Calculations on ordered In0.5Al0.5CrO3 (R3) with r2SCAN+U yield a C15 of -9.0 GPa.

Calculations on In2Al5As4Bi3 (R3m) with PET-MAD-S 1.6 (machine-learned potential) (remark: without LO-TO splitting) yield a top zone-centre optical mode of 363 cm⁻¹.

Calculations on yttrium nickel iridium germanide (Y2Ni3IrGe4) (P-4m2) with r²SCAN yield a minimum nickel–germanium bond distance d_min of 2.32 Å, a minimum iridium–germanium bond distance d_min of 2.45 Å and a minimum yttrium–germanium bond distance d_min of 3.09 Å.

Calculations on Ni (Fm-3m) (without spin polarization) with r²SCAN yield an average volume per atom of 10.4 Å3/atom. In the lab, Ni (Fm-3m) shows a volume of 10.94 Å³/atom (293 K, diffraction).

Calculations on intermetallic TiCr5Ga2 (P-4m2) with OFR2 yield an E_f of -0.05 eV/atom.

With r²SCAN, we obtain for a (011) slab of tantalum cobalt boride (TaCo2B) (P21/c) (B-terminated, with Co beneath) a local magnetic moment of the topmost Co atoms of 1.24 Bohr magnetons.

With r²SCAN, we obtain for intermetallic BaRh2Zn2 (I4/mmm) an ωp of 3.54 eV, a Fermi velocity vF (rms) of 5.34 ×10⁵ m/s, a ρ·λ of 22.0 ×10⁻¹⁶ Ω m², a minimum plasma frequency of 2.96 eV, a largest intraband plasma frequency of 3.80 eV and a product of resistivity and electron mean free path along the most favourable axis of 19.8 ×10⁻¹⁶ Ω m².

Calculations on F-43m CuBr(110) on I-42d CuInSe2(110) with r2SCAN+rVV10 yield a work of separation of 0.663 J m⁻², a minimum distance across the interface d_min of 2.32 Å and an interface dipole (ID) of 0.00440 eV.

Calculations on calcium nickel oxide (CaNi4O8) (R-3m) with r2SCAN+U yield a compression modulus of 107 GPa.

Calculations on intermetallic Nb6GaSn (Pm-3) with r²SCAN yield a m(Nb) of 0.15 Bohr magnetons.

With r2SCAN+rVV10, we obtain for C10H6O2S2 (P21/c) an energy separation between the two highest valence bands of 0.00 eV.

Calculations on gold indium tin antimonide (Au4InSn2Sb) (Pmm2) with PET-OMat-S (machine-learned potential) yield an E_f of -0.15 eV/atom.